According to DFT (r2SCAN), Sr₂Pd₃In (P6₃/mmc, #194) has a formation energy per atom of -0.65 eV/atom. At the DFT (r2SCAN) level, Fe₁₅ZnAl₄ (P4/mmm, #123) shows a magnetization M of 1.83 Bohr magnetons per atom. According to r2SCAN+U, cobaltic sulfate (Co₂(SO₄)₃) (P1̄, #2) has a minimum S–O interatomic distance of 1.46 Å and a minimum Co–O interatomic distance of 1.91 Å. At the r2SCAN+U+rVV10 level, MnH₂I₄ (P1̄, #2) shows a calculated E_gap of 2.97 eV. At the DD-RSH-CAM level, a silver vacancy (VAg) in AgCuHgGeS₄ (I4̄, #82) shows an acceptor level (1−/0) above E_v of 0.04 eV and an acceptor level (1−/0) below E_c of 1.29 eV. According to hybrid DFT (HSE06), Y3NTe3 (P21/c) has a calculated direct band gap of 1.82 eV, a calculated band gap including spin-orbit coupling of 1.60 eV and a calculated lowest direct energy gap with spin–orbit effects of 1.64 eV. According to DFT (r2SCAN), wurtz-stannite Li₂CdGeO₄ has a convex hull distance ΔE_hull of 0.0 meV per atom, a cohesive energy of 4.37 eV/atom and a mass per unit volume of 4.70 g/cm3. At the r2SCAN with spin–orbit coupling level, Pb₇V₄O₈F₁₈ (P2₁/c, #14) shows a r²SCAN bandgap including SOC of 2.58 eV. At the hybrid DFT (HSE06) level, Lu2C3N6 (R-3c) (+0.8% uniaxial strain along [1-100]) shows a calculated E_gap of 5.41 eV. According to DFT (PBEsol), Ag₈Al (I4/mmm, #139) has a volume per atom of 16.4 Å³ per atom. At the r2SCAN+rVV10 level, the 119Sn Mössbauer parameters of InSnBr₂Cl (Imm2, #44) shows a chemical isomer shift of tin relative to SnO₂ or CaSnO₃ of 3.83 mm/s, a tin quadrupole splitting Δ of 1.72 mm/s, a main component V_zz of the EFG tensor at Sn of -20.6 ×10²¹ V/m² and an EFG asymmetry parameter η at the Sn site of 0.14. At the r2SCAN+rVV10 with HSE06 band edges level, 1L-BiOI/1L-WS₂ shows a conduction band lineup (BiOI measured from WS₂) of -0.964 eV. According to DFT (r2SCAN), α-zirconium monosilicide (600 K) has a median free path of the heat carriers of 54 nm, a κ-weighted median phonon speed of 3.8 km/s and a median lifetime of heat-carrying phonons of 12 ps. At the r2SCAN+rVV10 level, CrAsSe3 (Pnma) (at 300 K) shows a 100 × F_cubic/F_harmonic at classical thermal displacements of 17, a 4ph percentage of the scattering rate of heat-carrying modes of 8 and a coherence contribution to lattice thermal conductivity in percent of 3. At the DFT (r2SCAN) level, Zr₃Ti₄As₄ (Immm, #71) shows an Im ε_inter at ħω = 3 eV of 13 and an Im ε_inter at ħω = 5 eV of 9.4. At the r2SCAN+rVV10 with HSE06 band edges level, a phosphorus-on-sulfur antisite (PS) in CdInPS (R3m, #160) shows an acceptor level (1−/0) above E_v of 0.12 eV and an acceptor level (1−/0) below E_c of 1.46 eV. According to r2SCAN+rVV10, CsPaCl₁₄ (P1, #1) has a density of states effective mass for electrons of 19 m_e, a conduction-band effective DOS at 300 K of 2e+21 cm^-3, a gap to the next-higher conduction band of 0.25 eV, a hole eff. mass of 9.2 m_e, a m_h* (DOS) of 7.1 m_e and a N_V (300 K) of 4.8e+20 cm^-3. According to r2SCAN+U, orthorhombic bismuth chromite has a volume per atom of 11.7 Å³ per atom. As measured, BiCrO3 (C2/c) has a volume of 11.77 Å³/atom (50 K, diffraction). At the DFT (r2SCAN) level, the (010) face of YSb₃Se₆ (Pmn2₁, #31) shows a surface energy of 0.10 J/m2. At the TM level, the (110) face of Fe₄Ir (I4/m, #87) (13.7 Å thick layer) shows an E_vac − E_F of 4.07 eV. At the DFT (r2SCAN) level, a neutral gallium vacancy (VGa) in perovskite YGaO₃ (Ga-rich) shows a formation enthalpy of 9.33 eV. At the GW (G₀W₀@r2SCAN) level, Ge₂Sn₃ZnO₆ (P4mm, #99) (at 2 GPa) shows a calculated direct band gap of 1.757 eV. According to Boltzmann equation in PET-MAD, on a structure that the potential relaxed and DFT didn't, VBO₄ (I4̄, #82) (temperature: 300) has a proportion of lattice thermal conductivity due to interband phonon tunnelling at 300 K (Boltzmann transport, machine-learned interatomic potential) of 4.81 %, a fractional four-phonon scattering rate Γ_4/Γ_tot of heat-carrying phonons at 300 K from the Boltzmann transport equation (BTE) using an ML interatomic potential of 28.2 %, a phonon mean free path at 50% cumulative lattice thermal conductivity at 300 K (BTE, machine-learning potential) of 10.4 nm, a phonon thermal conductivity along a at 300 K from the BTE with MLIP force constants of 9.03 W m⁻¹ K⁻¹, a lattice thermal conductivity κ_b at 300 K from BTE calculations with an ML potential of 9.03 W m⁻¹ K⁻¹ and a c-axis lattice thermal conductivity at 300 K from the Boltzmann transport equation with a machine-learned potential of 6.29 W m⁻¹ K⁻¹. According to r2SCAN+U, Co₄B₆O₁₃ (I4̄3m, #217) has an elastic stiffness C11 of 309 GPa, an elastic stiffness C12 of 141 GPa and an elastic stiffness C44 of 101 GPa.